Eu3In2P4 (Pnnm): theory against experiment

### Density
| source | value | notes |
|---|---|---|
| r2SCAN+rVV10 | 6.03 g/cm³ | calculated |
| measured | 5.836 g/cm³ | orthorhombic, 90 K, calculated from X-ray cell |

### Band gap
| source | value | notes |
|---|---|---|
| HSE06 | 0.26 eV | calculated |
| PBE0 | 1.13 eV | calculated |
| r2SCAN+D3 | 0.00 eV | calculated |
| PBE | 0.00 eV | calculated |
| r2SCAN | 0.00 eV | calculated |
| HSE06, on the r2SCAN+rVV10 structure | 0.26 eV | calculated |
| BEEF-vdW | 0.00 eV | calculated |
| r2SCAN+D4 | 0.00 eV | calculated |
| LDA | 0.00 eV | calculated |
| mBJ, on the r2SCAN+rVV10 structure | 0.00 eV | calculated |
| PBEsol | 0.00 eV | calculated |
| vdW-DF3-opt2 | 0.00 eV | calculated |
| PBE+D3 | 0.00 eV | calculated |
| rVV10 | 0.00 eV | calculated |
| measured | 0.5 eV | approximate, from Eg/2kT fit over 130-300 K, resistivity vs temperature |
| measured | 0.45 eV | orthorhombic, 298 K |

### Volume
| source | value | notes |
|---|---|---|
| r2SCANh | 25.71 Å³/atom | calculated |
| r2SCAN | 25.15 Å³/atom | calculated |
| PBE0 | 26.1 Å³/atom | calculated |
| HSE06 | 26.13 Å³/atom | calculated |
| r2SCAN+rVV10 | 24.78 Å³/atom | calculated |
| PBE | 25.1 Å³/atom | calculated |
| revPBE+D3 | 23.57 Å³/atom | calculated |
| PBE+D3 | 23.93 Å³/atom | calculated |
| HSEsol | 25.08 Å³/atom | calculated |
| rVV10 | 25.33 Å³/atom | calculated |
| optB88-vdW | 25 Å³/atom | calculated |
| LDA | 22.88 Å³/atom | calculated |
| vdW-DF-cx | 23.92 Å³/atom | calculated |
| PBEsol | 23.57 Å³/atom | calculated |
| measured | 25.59 Å³/atom | 90 K, diffraction |